First-principles data

[r2SCAN] hexagonal AgDyGe (P-62m, hexagonal): energy above the convex hull = 0.0 meV/atom, density of states at the Fermi energy = 0.10 per eV per atom, bare electronic specific heat coefficient γ = 0.69 mJ/(mol K²), density ρ = 9.27 g/cm3
[PBEsol] trigonal Al6As5N (P31m, trigonal): isotropically averaged linear thermal expansion coefficient (TEC) at 300 K = 3.752 ×10⁻⁶ K⁻¹, average Grüneisen parameter at 300 K = 0.543, constant-pressure heat capacity (Cp) at 300 K = 255.6 J/(mol K), S at 298.15 K = 303.2 J/(mol K)
[r2SCAN] pseudocubic Si3P4 (P-43m, cubic): isochoric heat capacity C_V at T = 50 K = 17.5 J/(mol K), isochoric heat capacity C_V at T = 100 K = 56.7 J/(mol K), isochoric heat capacity C_V at T = 200 K = 114.8 J/(mol K), isochoric heat capacity C_V at T = 298 K = 141.4 J/(mol K), isochoric heat capacity C_V at T = 600 K = 165.2 J/(mol K), isochoric heat capacity C_V at T = 1000 K = 170.8 J/(mol K)
[PBEsol+DMFT] orthorhombic Ni3CoSe2S2 (Cmm2, orthorhombic), (1,1) superlattice: electronic specific heat coefficient = 25.576 mJ/(mol K²)
[r2SCAN] cubic Mg3Ce (Fm-3m, cubic): energy above the convex hull = 0.0 meV/atom, E_coh = 2.37 eV per atom, density of states at the Fermi energy = 0.57 per eV per atom, bare electronic specific heat coefficient γ = 5.32 mJ/(mol K²), density ρ = 3.45 g/cm3 [experiment: Sommerfeld coefficient 370 mJ/(mol K²) (in the antiferromagnetic state, at a low temperature, from the heat capacity, on a single crystal)]
[r2SCAN] ZnPtTeO6 (P-31c): isochoric heat capacity C_V at T = 50 K = 24.3 J/(mol K), isochoric heat capacity C_V at T = 100 K = 62.1 J/(mol K), isochoric heat capacity C_V at T = 200 K = 124.2 J/(mol K), isochoric heat capacity C_V at T = 298 K = 162.9 J/(mol K), isochoric heat capacity C_V at T = 600 K = 205.2 J/(mol K), isochoric heat capacity C_V at T = 1000 K = 216.9 J/(mol K)
[r2SCAN, harmonic, at constant volume] Y3Sc2Ge3 (P63/mcm): C_V(298 K) from r2SCAN harmonic phonons = 190.4 J/(mol K)
[r2SCAN] orthorhombic In6PdMg5 (Immm, orthorhombic): energy above the convex hull = 52 meV/atom, E_coh = 2.44 eV per atom, density of states at the Fermi energy = 0.37 per eV per atom, bare electronic specific heat coefficient γ = 10.4 mJ/(mol K²), density ρ = 5.89 g/cm3
[r2SCAN] monoclinic AlCuBeSe3 (Cm, monoclinic): lowest Γ-point phonon frequency excluding acoustic modes (imaginary reported as negative) = 73.80 cm-1, isotropically averaged linear thermal expansion coefficient (TEC) at 300 K = 7.960 ×10⁻⁶ K⁻¹, average Grüneisen parameter at 300 K = 0.973, constant-pressure heat capacity (Cp) at 300 K = 133.08 J/(mol K), S at 298.15 K = 177.30 J/(mol K)
[r2SCAN] CrZr2Se4 (C2/m): energy above the convex hull = 12 meV/atom, E_coh = 4.91 eV per atom, density of states at the Fermi energy = 0.34 per eV per atom, bare electronic specific heat coefficient γ = 5.67 mJ/(mol K²), density ρ = 5.89 g/cm3
[PBEsol+DMFT] tetragonal GaRu2V (P42/mmc, tetragonal): electronic specific heat coefficient = 5.124 mJ/(mol K²)
[r2SCAN] orthorhombic AgCuZr2 (Pmma, orthorhombic): energy above the convex hull = 54 meV/atom, E_coh = 4.63 eV per atom, density of states at the Fermi energy = 0.58 per eV per atom, bare electronic specific heat coefficient γ = 5.44 mJ/(mol K²), density ρ = 7.83 g/cm3